DFT results

At the r²SCAN level, NScZnZr$_2$ (space group No. 123) shows a wavelength at the reflectance minimum of 670 nm and a dip reflectivity R$_{dip}$ of 48 %.
At the GGA-PBEsol level, chalcopyrite AgInS2 (space group I-42d) (+3% shear strain between [100] and [001]) shows a lowest zone-center optical phonon frequency (negative if imaginary) of 33.56 cm-1.
According to r2SCAN with HSE06 band edges, a Mg atom occupying a Sc lattice site in O$_{12}$Sc$_6$Te (space group No. 148) (at the defect's most favorable μ limit) (remark: further charges may be stable) has a formation energy with the Fermi level at midgap of 0.25 eV.
According to HSE06, Ba$_4$HfIr$_2$O$_{12}$ (space group No. 166) has a calculated minimum direct band gap of 2.05 eV.
At the r²SCAN level, BaCaGaGe (space group No. 38) shows a single-crystal elastic constant C44 of 20.5 GPa, a single-crystal elastic constant C55 of 18.0 GPa and a single-crystal elastic constant C66 of 37.4 GPa.
At the HSE06+D3 level, WMoSe2S2 (space group Pmma) shows a calculated minimum direct band gap of 1.64 eV, a density ρ of 7.80 g/cc and an energy above the convex hull of competing phases of 11 meV atom⁻¹. In the lab, WMoSe2S2 (alloy, P63/mmc) shows an optical gap of 1.74 eV (nanostructure, UV-Vis absorbance).
According to r²SCAN, Na2LaTcN4 (space group Pmn21) has a mean Bader atomic volume of sodium of 9.2 Å3, a mean Bader atomic volume of lanthanum of 22.7 Å3, a mean Bader atomic volume of technetium of 12.5 Å3 and a mean Bader atomic volume of nitrogen of 20.1 Å3.
According to r2SCAN+U shifted to the HSE06 gap, BaMnO$_5$Sr$_2$ (space group No. 140) has a refractive index extrapolated to infinite wavelength of 2.01, a clamped-ion dielectric permittivity ε(∞) of 4.02, a RI at 589 nm of 2.10, a long-wavelength birefringence of 0.116, an optical anisotropy Δn (589 nm) of 0.140 and a V$_d$ of 9.1.
At the r²SCAN level, the (10-11) face of Ge$_3$IrLa$_2$ (space group No. 191) shows an electron work function of 3.1 eV.
According to r²SCAN, La$_3$N$_2$Se (space group No. 164) has an electric field gradient V$_{zz}$ at N of 0.44 ×10²¹ V/m², an EFG asymmetry parameter η at the N site of 0.00, a size of the N NMR quadrupolar coupling C$_Q$ of 0.215 MHz, a highest N NQR frequency of 0.161 MHz, an electric field gradient V$_{zz}$ at Se of 3.12 ×10²¹ V/m² and an EFG asymmetry parameter η at the Se site of 0.00.
According to HSE06, MnSe (space group No. 129) has a calculated electronic band gap of 2.6 eV. As measured, MnSe (NaCl type, Fm-3m) has a band gap of 2.5 eV.
At the r²SCAN level, Ca$_2$CuPd$_3$Sn$_4$ (space group No. 115) shows a 4d-projected electron count per Pd site in the occupied bands of 9.4, an occupied Pd 4d band center relative to the Fermi level of -3.45 eV, a 3d-projected electron count per Cu site in the occupied bands of 9.8, an occupied Cu 3d band center relative to the Fermi level of -3.14 eV, a 5s-projected electron count per Sn site in the occupied bands of 1.5 and an occupied Sn 5s band center relative to the Fermi level of -7.61 eV.
At the r²SCAN level, GaPd$_5$Sb (space group No. 123) shows a volume-normalised absorption cross-section of a small spherical particle in water over 400–700 nm of 16 μm²/μm³ and a volume-normalised absorption cross-section of a small spherical particle in water over 700–1350 nm of 2.7 μm²/μm³.
According to r²SCAN, the (010) face of Cu$_6$S$_8$Se$_4$Sn$_3$Zn$_3$ (space group No. 8) (outermost layer Cu$_4$S$_4$ (out of Cu$_6$S$_6$), subsurface Zn$_3$Sn$_3$Se$_4$S$_2$, from the bulk band edges) has an E$_{vac}$ − E$_{CBM}$ of 5.2 eV.
At the Boltzmann equation in PBEsol level, rock-salt MgSe (temperature: 300) shows a PBEsol-BTE ⟨κ$_{lat}$⟩ at 300 K of 10.97 W/(m·K), a lattice thermal conductivity along the least conductive direction at 300 K (BTE, PBEsol) of 10.97 W/(m·K), a lattice thermal conductivity anisotropy κ$_{max}$/κ$_{min}$ at 300 K (PBEsol, BTE) of 1.00, an average phonon linewidth-to-frequency ratio at 300 K from the Boltzmann transport equation with PBEsol of 3.25 % and a κ$_C$/(κ$_P$ + κ$_C$) at T = 300 K (PBEsol phonon BTE) of 1.00 %.
At the r²SCAN level, SnNbF6 (space group C2/m) shows a m$_e$* of 4.60 mₑ.
At the r2SCAN+rVV10 level, hexagonal CdSe (11-20) grown on cubic In$_2$O$_3$ (100) shows a closest atomic contact across the interface of 2.12 Å.
At the r²SCAN level, GdRuO4 (space group C2/c) (at 300 K) shows a median mean free path (MFP) of heat-conducting phonons of 45 nm, a median group velocity of heat-carrying phonons of 2.9 km/s and a median heat-carrier lifetime of 15 ps.
According to HSE06, Ba$_4$BiO$_{15}$ScTi$_4$ (space group No. 65) has a calculated electronic band gap of 3.5 eV.
At the r²SCAN level, Ag$_6$Ba$_2$GaZn (space group No. 166) shows a Ba 5d partial density of states at the Fermi level per eV per Ba atom of 0.89, an Ag 4d partial density of states at the Fermi level per eV per Ag atom of 0.048, a Zn 3d partial density of states at the Fermi level per eV per Zn atom of 0.008, a Ga 4s partial density of states at the Fermi level per eV per Ga atom of 0.085 and a Ga 4p partial density of states at the Fermi level per eV per Ga atom of 0.62.
According to r2SCAN with HSE06 band edges, a Mg-on-Li antisite in Li$_2$Mg$_2$O$_{12}$S$_3$ (space group No. 60) has a transition level ε(1+/1-) measured from the VBM of 5.21 eV and a transition level ε(1+/1-) measured down from the CBM of 2.56 eV.
According to r²SCAN, Hf$_2$MnS$_6$Tl$_2$ (space group No. 12) has a cell volume per atom of 25 Å3/atom.
At the GGA-PBEsol level, BiIn (space group No. 129) (biaxially strained by +3% in the (100) plane) shows a lowest zone-center optical phonon frequency (negative if imaginary) of 35.63 cm-1.
At the r2SCAN with HSE06 band edges level, a Si atom occupying a B lattice site in B$_2$O$_6$TiZn (space group No. 14) (remark: further charges may be stable) shows a zero-phonon line energy E$_{ZPL}$ for capture of a hole by the defect with charge 0 of 3.34 eV, a lattice relaxation energy for hole capture by the 0 charge state of 0.83 eV, a ⟨ħω⟩ (h⁺ capture, initial q = 0) of 99 meV, a Huang–Rhys factor S (lower bound, hole capture, q = 0) of 8.3, a crossing-point barrier for nonradiative multiphonon hole capture by the center in charge state 0 of 1.90 eV and a vertical emission energy for radiative hole capture by the 0 state of 2.51 eV.